Task: estimate the r2SCAN meta-GGA result for BaCuGa6 in P4/mmm.
Answer: C<sub>11</sub> 106 GPa, C<sub>12</sub> 41.5 GPa, C<sub>13</sub> 38.5 GPa, C<sub>33</sub> 138 GPa, C<sub>44</sub> 43.9 GPa and C<sub>66</sub> 35.9 GPa

Q: What does r2SCAN+SOC give for Co<sub>2</sub>GePY in I4mm?
A: The m<sub>L</sub>(Co) with spins along the c direction is 0.025 Bohr magnetons.

Q: What does r2SCAN+rVV10 give for rock-salt PbTe in Fm-3m (at 300 K)?
A: The cubic force at classical thermal amplitudes (% of harmonic) is 26, the 100 × τ<sub>4ph</sub>⁻¹/τ<sub>total</sub>⁻¹ for heat-carrying modes is 20 and the 100 × κ<sub>C</sub>/(κ<sub>P</sub> + κ<sub>C</sub>) is 5.

Q: What does SCAN+rVV10 give for Na<sub>2</sub>S<sub>2</sub>Se<sub>2</sub>SiZn in Fmm2 (+2.4% biaxial strain in (010), no Poisson relaxation)?
A: The calculated minimum vertical band gap is 1.902 eV.

Q: What does DFT-LDA give for AlB2-type chromium diboride?
A: The DOS within ~0.2 eV of E<sub>F</sub> is 0.824 states/eV per atom, the Fermi velocity averaged over the Fermi surface is 2.957 10⁵ m/s, the maximum local spin moment is 0.000 Bohr magnetons and the spin polarization near the Fermi level is 52.37 %.
Measurements on CrB2 (P6/mmm) find an ordered moment of 0.5 μB (hexagonal C32 (AlB2-type), single crystal, for Cr, neutron scattering).

Task: estimate the r2SCAN+rVV10 with HSE06 band edges result for vanadium at the Sb position in kermesite (antimony oxysulfide) (crystallographic site 2i, (x, y, z) = (0.04, 0.67, 0.13)) (remark: further charges may be stable).
Answer: number of unpaired electrons in the +2 charge state 0.00 and number of unpaired electrons in the 0 charge state 2

Q: What does r2SCAN meta-GGA give for Mn5Co6Sb in Immm?
A: The average net Bader charge per Mn atom is 0.51 e, the average net Bader charge per Co atom is -0.43 e and the average net Bader charge per Sb atom is 0.02 e.

Q: What does r2SCAN+D3(BJ) give for Br<sub>6</sub>F<sub>3</sub>Lu<sub>2</sub>Y in C2/m (-1% uniaxial deformation along [001])?
A: The frequency of the lowest Γ-point optical mode (negative values denote imaginary frequencies) is 41.94 1/cm.

Task: estimate the r2SCAN meta-GGA result for the (0001) Al<sub>3</sub>Hf<sub>5</sub>N surface in P6<sub>3</sub>/mcm (terminated by 2 Hf (out of Hf<sub>2</sub>N) over Hf<sub>3</sub>Al<sub>3</sub>).
Answer: vacuum work function 3.0 eV

Q: What does r2SCAN meta-GGA give for BiNO<sub>5</sub>Sr in Cm?
A: The maximum phonon frequency is 1490 1/cm, the highest LO phonon frequency at Γ is 1490 1/cm, the centroid of the phonon DOS is 417 1/cm, the Debye temperature from the mean phonon frequency is 799 K, the largest gap in the phonon spectrum is 265 1/cm and the phonon zero-point energy E<sub>ZP</sub> is 77.5 meV atom⁻¹.

Task: estimate the PBEsol+DMFT result for CoIn<sub>2</sub>NiSb<sub>2</sub> in R3m (biaxial ε<sub>∥</sub> = +0.5%, (10-10) plane).
Answer: calculated electronic band gap 0.0 eV

Q: What does r2SCAN meta-GGA give for neutral Li in an interstitial position in Al<sub>2</sub>BiO<sub>6</sub>Ti in R3 (40-atom cell, μ<sub>i</sub> = μ<sub>i</sub>(pure element)) (remark: doubtful: the run may have ended in a false, metastable or unconverged electronic or spin state)?
A: The defect formation energy is 0.2 eV.